First-principles data

arsenopyrite-type FeAsTe, under uniaxial strain of -1% in the [010] direction by N12 => lowest zone-centre optic mode frequency (negative when imaginary) 100.2 1/cm
FeNi₂PdPt (space group P2₁/m, monoclinic) by r2SCAN => ħω_p 4.92 eV, square root of the mean-square Fermi velocity 3.80 ×10⁵ m/s, product of electrical resistivity ρ and carrier mean free path λ 11.4 ×10⁻¹⁶ Ω m², lowest Drude plasma frequency 4.74 eV, largest principal plasma frequency 5.00 eV, resistivity–mean free path product along the best axis 10.1 ×10⁻¹⁶ Ω m²
pyrite-type platinum diarsenide (100) with a cubic strontium titanate (100) overlayer by r2SCAN+rVV10 => interfacial work of separation 0.639 J/m2, shortest distance across the interface 1.82 Å, interface dipole -0.761 eV
Ga₃Al₄N₃As₄ (space group Imm2, orthorhombic) by MACE-MPA-0 (machine-learned potential) (remark: doubtful: it relaxed to a cell whose proportions differ from the given one's by over 8%) => Debye temperature from elastic constants 327.3 K
Ni₃RhSe₄ (space group P4̄3m, cubic) by r2SCAN => unscreened plasma energy of the conduction electrons 2.60 eV, position of the lowest plasmon resonance 3.44 eV, above-plasmon transparency window width 0.00 eV, negative of the ratio of the real to the imaginary part of the permittivity at 633 nm 0.51, α_s (opaque sample) 41 %, T_vis of a 10 nm film 38 %
C₉H₁₃NO₂S (space group P2₁, monoclinic) by HSE06 => calculated smallest direct gap 5.03 eV, calculated fundamental gap including spin–orbit effects 5.03 eV
silicon(110) covered by scandium monosilicide, with segregated F by r2SCAN with HSE06 band edges (remark: this method failed its lab check) => n-type SBH 0.41 eV, p-type SBH 0.71 eV
Ca₂PtZn (space group P2₁/m, monoclinic) by r2SCAN => ε_1 at 633 nm -3.1, imaginary part of the dielectric function at 633 nm 11
Fe₃Ni₂Pd₂ (space group Cmmm, orthorhombic) by r2SCAN => unscreened plasma energy of the conduction electrons 5.86 eV, minimum principal-axis bare plasma energy ħω_p,min 4.97 eV, negative of the ratio of the real to the imaginary part of the permittivity at 633 nm 0.29, α_s (opaque sample) 34 %, T_vis of a 10 nm film 18 %, hyperbolic bandwidth 0.00 eV
RbZr2(PO4)3 (space group R-3c), C on O's site, site 36f at 0.05 0.21 0.2 by r2SCAN with HSE06 band edges (remark: further charges may be stable) => no. of unpaired e⁻ (charge +4) 0.00, no. of unpaired e⁻ (charge +2) 0.00, no. of unpaired e⁻ (charge 0) 2, no. of unpaired e⁻ (charge -1) 1, no. of unpaired e⁻ (charge -2) 0.00
LaPtSiN (space group P4/nmm, tetragonal) by r2SCAN => principal component of the electric field gradient at the lanthanum site -11.1 ×10²¹ V/m², electric field gradient asymmetry η at the lanthanum nucleus 0.00, magnitude of C_Q(La) 55.3 MHz, highest ν_NQR(La) 11.9 MHz, principal component of the electric field gradient at the silicon site -2.78 ×10²¹ V/m², electric field gradient asymmetry η at the silicon nucleus 0.00
BaAuInGe₂ (space group I4mm, tetragonal) by HSE06 => lowest zone-centre optic mode frequency (negative when imaginary) 54.58 1/cm
W₂IrPt (space group P4/mmm, tetragonal) by PBEsol (remark: without LO-TO splitting) => maximum zone-center phonon frequency (no LO-TO splitting) 194 1/cm
Ti₃Ni₄Sb₄ (space group I4̄2m, tetragonal) by r2SCAN => effective mass of conduction electrons within the a–b plane 2.0 mₑ, electron effective mass along [001] 0.71 mₑ
Rb₂Tl₂V₂O₇ (space group P3̄m1, trigonal) by r2SCAN+U => calculated smallest direct gap 3.25 eV
Sc₃Te₄ (space group Cmmm, orthorhombic) by r2SCAN => density 5.36 g/cm^3, energy relative to competing phases 23 meV atom⁻¹, cohesive energy of the solid 4.45 eV per atom, density of states at the Fermi level 0.35 per eV per atom
PdPt₃Ge₄ (space group Pm, monoclinic) by r2SCAN => ħω_p 4.47 eV, square root of the mean-square Fermi velocity 7.04 ×10⁵ m/s, product of electrical resistivity ρ and carrier mean free path λ 18.3 ×10⁻¹⁶ Ω m², lowest Drude plasma frequency 4.01 eV, largest principal plasma frequency 4.85 eV, resistivity–mean free path product along the best axis 16.3 ×10⁻¹⁶ Ω m²
(001) BaTm₂CoO₅ surface (space group Pnma, orthorhombic), Co-terminated, with 2 O beneath, from the bulk band edges by r2SCAN+U (remark: 4f levels left out) => conduction band minimum below the vacuum level 1.51 eV
CsKB₈O₁₂F₂ (space group P321, trigonal) by r2SCAN => 2p orbital population per O atom (occupied states) 4.9, occupied O 2p band centre relative to the VBM -2.68 eV, 2p orbital population per F atom (occupied states) 5.6, occupied F 2p band centre relative to the VBM -2.55 eV
cubic perovskite SRO by r2SCAN (remark: metallic, and in good metals electrons carry most of the heat) => Pugh's ductility index (B/G) 1.93, longitudinal speed of sound 6.95 km s⁻¹, transverse speed of sound 3.85 km s⁻¹, mean sound velocity v_m 4.29 km s⁻¹, characteristic Debye temperature Θ 554 K, theoretical minimum κ_L 1.5 W/(m·K) [observed: SrRuO3 (Pnma): longitudinal speed of sound = 6.312 km/s (polycrystal, 295 K, experimental column of Table IV), transverse speed of sound = 3.083 km/s (polycrystal, 295 K, experimental column of Table IV), Debye temperature = 413 K (polycrystal, calorimetric, T^3 term of the low-temperature specific heat)]
CaWB₃ (space group P2₁/m, monoclinic) by r2SCAN => ħω_p 3.50 eV, square root of the mean-square Fermi velocity 4.75 ×10⁵ m/s, product of electrical resistivity ρ and carrier mean free path λ 20.0 ×10⁻¹⁶ Ω m², lowest Drude plasma frequency 2.83 eV, largest principal plasma frequency 4.07 eV, resistivity–mean free path product along the best axis 14.6 ×10⁻¹⁶ Ω m²
DySe (dysprosium monoselenide), slab cut parallel to the (001) plane, about 12 Å thick, with yttrium in place of the outermost dysprosium by PBEsol => magnetic moment 1.09 Bohr magnetons per atom
Ta2GaC (space group R-3m) by HSE06 => lowest zone-centre optic mode frequency (negative when imaginary) 109.0 1/cm
Ca₂VO₃ (space group Immm, orthorhombic) by HSE06 => calculated smallest direct gap 3.72 eV
Hf₂Mn₅B₄ (space group Fmmm, orthorhombic) by r2SCAN => elastic modulus c44 137 GPa, elastic modulus c55 80.1 GPa, elastic modulus c66 135 GPa
Zn₂GaPN₄ (space group I4̄, tetragonal), carbon-on-nitrogen substitution by r2SCAN with HSE06 band edges => charge-state transition level (1+/0) referenced to the VBM 0.64 eV, charge-state transition level (1+/0) under the CBM 3.24 eV, charge-state transition level (0/1-) referenced to the VBM 1.53 eV, charge-state transition level (0/1-) under the CBM 2.35 eV
Sc₄Mn₂Ga₃C₃ (space group C2/c, monoclinic) by r2SCAN => normalized first moment of the occupied Ga 4p projected density of states about E_F -2.54 eV, 2p orbital population per C atom (occupied states) 3.4, normalized first moment of the occupied C 2p projected density of states about E_F -2.69 eV
Sr₂IrPt₃Sb₄ (space group P4̄m2, tetragonal) by r2SCAN => small-sphere absorption in water over the 400–700 nm range 24 μm²/μm³, small-sphere absorption in water over the 700–1350 nm range 6.5 μm²/μm³
CaY₂Cu (space group P4/mmm, tetragonal) by r2SCAN => B_0 42 GPa
ordered Hf₀.₂₅Ti₀.₇₅Si (space group Pmmm, orthorhombic) by r2SCAN => volume per atom 15.2 Å^3/atom
zinc-blende GeSi (space group F-43m), Tl on Si's site by the study of a defect (r2SCAN, against HSE06's band edges) => ΔH_f of the defect at E_F = E_VBM + E_g/2 in its most favorable growth limit 1.55 eV
NaPb2CrCl8 (space group P2/m) by r2SCAN+U+rVV10 => calculated smallest direct gap 2.16 eV, calculated fundamental gap including spin–orbit effects 2.11 eV